Calculated properties

Cr2Cs2O7 [#15] / r2SCAN shifted to the HSE06 gap / refractive index at 589 nm for light polarized at 32° to a 1.87 / refractive index nb at 589 nm 1.91 / RI at 589 nm (31° from the c axis) 1.95 [expt.: refractive index 1.95 (at 589 nm, monoclinic crystal)]
ilmenite-type MgGeO3, substitutional Fe on the Mg site (Fe_Mg), under the most favorable growth conditions for the defect / r2SCAN with HSE06 band edges / defect formation energy at the valence band maximum (q = +3) -4.67 eV / defect formation energy at the valence band maximum (q = +2) -3.88 eV / defect formation energy at the valence band maximum (q = +1) -2.95 eV / defect formation energy at the valence band maximum (q = -1) 6.70 eV
Ni2RhTa [#38] / r2SCAN+SOC / DOS near EF (about ±0.4 eV) 0.457 states/eV per atom
MoNbC2 [#189] / DFT-PBEsol (remark: doubtful: the average over energy may be far from the value at the Fermi level itself, and can even change the other way) / DOS near EF (about ±0.4 eV) 0.565 states/eV per atom
L10 NiFe [#123] / DFT-r2SCAN / axial thermal expansivity (1/a)(da/dT) at 300 K 21.0 10⁻⁶/K / linear thermal expansion coefficient αb at 300 K 21.0 10⁻⁶/K / axial thermal expansivity αc at 300 K -2.9 10⁻⁶/K
monoclinic HfO2, complex formed by substitutional Ca on the Hf site and substitutional Zr on the Hf site (Ca_Hf–Zr_Hf) / DFT-r2SCAN / metastable ε(-/2-) − Ev 0.24 eV
Ta4SrO11 [#182] / r2SCAN+rVV10 / bulk modulus K 189 GPa
Cd3BiBr2Cl [Pm] / DFT-PBEsol (remark: doubtful: the gap is so narrow that the bands may be crossed or inverted) / calculated lowest direct bandgap 0.020 eV
AlMoV6 [#200] / DFT-r2SCAN / V 3d electron count per atom (filled states) 4.0 / vanadium 3d band centre (filled states only, Fermi level at zero) -1.45 eV / Mo 4d electron count per atom (filled states) 5.5 / molybdenum 4d band centre (filled states only, Fermi level at zero) -2.27 eV / Al 3p electron count per atom (filled states) 2.6 / aluminum 3p band centre (filled states only, Fermi level at zero) -2.71 eV
In3Ag8Y [#156] / DFT-r2SCAN / perceptual lightness L* 90 / a* -1 / CIELAB b* 3 / chroma C* 3
Cu4Ag3 [#166] / DFT-PBEsol / average volume per atom 13.8 Å^3/atom
rutile ZnF2 [#136], F monovacancy (V_F), under the most favorable growth conditions for the defect / r2SCAN with HSE06 band edges / formation energy for EF in the middle of the band gap -0.29 eV
TiO2 [P3121] / DFT-r2SCAN / average Ti Bader charge 2.30 e / average O Bader charge -1.15 e
Zr3PbO8 [#121], (112) face, terminated by 2 O, with 2 O and PbZr3 beneath, from the bulk band edges / DFT-r2SCAN / surface ionization potential 7.35 eV
RuTiZr [#63] / DFT-r2SCAN / E_form -0.51 eV atom⁻¹
TaNb2W8 [C2/m], (110) surface, 9.3 Å film / DFT-HSE06 / work function φ 3.84 eV
SnCdPb3S5 [#160], -0.5% uniaxial deformation along [0001] / RS-DDH / calculated lowest direct bandgap 0.627 eV
cubic In2O3, complex formed by substitutional Ge on the In site and substitutional N on the O site (Ge_In–N_O) / DFT-HSE06 / pair binding energy (Fermi energy at mid-gap, positive means attraction) 0.42 eV / pair binding energy (Fermi energy at the conduction band edge, positive means attraction) 0.60 eV / pair binding energy (neutral defects, positive means attraction) 1.28 eV
Cu2B2SeS3 [#5], (11-1) face, S-terminated, with B beneath, from the bulk band edges / DFT-r2SCAN / surface ionization potential 5.18 eV
Sc8Te3 [#12] / DFT-r2SCAN / bandgap calculated with spin–orbit coupling (SOC) 0.00 eV
Pb5Ge3O11 [#143] / PBE0 / G (polycrystalline average) 21.3 GPa / isotropic Young's modulus 52.4 GPa / isotropic Poisson's ratio 0.230 / stiffness matrix element C11 64.1 GPa / stiffness matrix element C12 23.2 GPa / stiffness matrix element C13 11.5 GPa [expt.: shear modulus 23.82 GPa (trigonal, single crystal, 298 K, Hill average of single-crystal constants, adiabatic, ultrasonic pulse), Poisson's ratio 0.248 (trigonal, single crystal, 298 K, Hill average of single-crystal constants, adiabatic, resonance), C11 67.8 GPa (298 K, ultrasonic pulse superposition), C12 25.7 GPa (298 K, ultrasonic), C13 17.9 GPa (298 K, ultrasonic pulse superposition)]
Cd2SiAs4 [#62], Si monovacancy (V_Si) / r2SCAN with HSE06 band edges (remark: further charges may be stable) / ε(+/0) − Ev 0.01 eV / Ec − ε(+/0) 0.76 eV / ε(0/2-) − Ev 0.25 eV / Ec − ε(0/2-) 0.52 eV
FeTe3O7Cl [#14] / r2SCAN+U+rVV10 / ⟨V_Bader⟩(Fe) 8.7 Å³ / ⟨V_Bader⟩(Te) 18.3 Å³ / ⟨V_Bader⟩(Cl) 30.6 Å³ / ⟨V_Bader⟩(O) 15.0 Å³
Ba7PtB6O18 [#148], at T = 600 K / DFT-r2SCAN / median MFP of heat-carrying phonons 11 nm / thermal-conductivity-weighted median phonon group velocity 2.1 km s⁻¹ / median phonon scattering time for heat-carrying modes 4.4 ps